Computed values

r2SCAN predicts that the Cr-Pt-Au compound Cr2Pt9Au (space group No. 123) has a volume of 15.2 Å³/atom.
r2SCAN predicts that Mg3Ag2In (space group P4/mmm) has a volume of 19.5 Å³/atom.
r2SCAN gives FrAgCu2Se2 (space group C2/m) (+1% biaxial strain in the (010) plane) a volume of 32.6 Å³/atom.
Experimentally, LaAs (Fm-3m) has a volume of 29.09 Å³/atom (diffraction). r2SCAN gives rock-salt lanthanum monoarsenide (space group No. 225) a volume of 29.8 Å³/atom.
SOGGA predicts that the titanium vanadium carbide Ti3VC3 (space group No. 63) has a volume of 10.8 Å³/atom.
r2SCAN predicts that the barium tantalum niobium oxide Ba2TaNb4O9 (space group No. 123) has a volume of 13.4 Å³/atom.
r²SCAN+rVV10 gives the barium zinc phosphide Ba3Zn2P4 (space group No. 12) a volume of 25.5 Å³/atom.
r2SCAN predicts that the Cr-Co-Rh-Ga compound CrCoRh4Ga2 (space group No. 123) has a volume of 13.3 Å³/atom.
PET-OMat-S (machine-learned potential) predicts that SrCa8Pd6 (space group R-3) has a volume of 27.3 Å³/atom.
r2SCAN gives In2Ga3P2As3 (space group No. 44) ((001) in-plane biaxial strain of -2%) a volume of 23.4 Å³/atom.
r2SCAN predicts that the copper germanide Cu2Ge (space group No. 129) has a volume of 13.6 Å³/atom.
PET-MAD-S 1.6 (machine-learned potential) predicts that the Sc-Ta-Ru-In compound ScTaRuIn (space group No. 99) has a volume of 18.8 Å³/atom.